Benchmark for CsEuAsS3 (P21/c)

Volume. Calculations give 27.72 Å³/atom with r2SCAN+rVV10. Experiment gives 27.98 Å³/atom (100 K, diffraction).

Band gap. Calculations give 0.45 eV with r2SCAN+rVV10 and 2.05 eV with HSE06. Experiment gives 2.0 eV.